Al2.5In1.5C3 (R-3m), random mixed crystal
functional: r2SCAN meta-GGA
volume: 13.5 Å³ per atom

wurtzite CdS
functional: r²SCAN+D3(BJ)-ATM
volume: 25.1 Å³ per atom
lab value: volume = 25.12 Å³/atom (diffraction)

Cl6 H1 Ir1 Rb1 (Pm)
functional: HSE06 hybrid DFT
sizes of the largest moments within atomic spheres (Ir): 0.56 μB

hauerite (MnS2) (Pa-3)
functional: vdW-DF2
remark: in its own antiferromagnetic order
net magnetic moment: 0.00 μB per atom

BiGaO3(010) on a rhombohedral Ga2O3(01-12) substrate, lattice match 2
functional: r²SCAN+rVV10 with HSE06 band edges
valence offset (film less substrate): 1.16 eV
conduction offset (film less substrate): -0.534 eV

Cl4 H1 K5 (Immm)
functional: r²SCAN+rVV10
mean electron effective mass: 0.71 electron masses

C1 O5 Sr3 (I4/mcm), point defect Cl_O, at fractional coordinates (0.12, 0.62, 0.33), position 16l
functional: HSE06 hybrid DFT
transition level above valence band (+1/0): 4.55 eV
transition level below conduction band (+1/0): 2.03 eV
transition level above valence band (0/-1): 4.60 eV
transition level below conduction band (0/-1): 1.98 eV

Cl3 F1 Hg2 Tl4 (C222)
functional: DFT (PBEsol)
hole mass (harmonic mean over directions): 1.645 m_e
highest zone-centre vibration of the computed cell: 198.3 cm⁻¹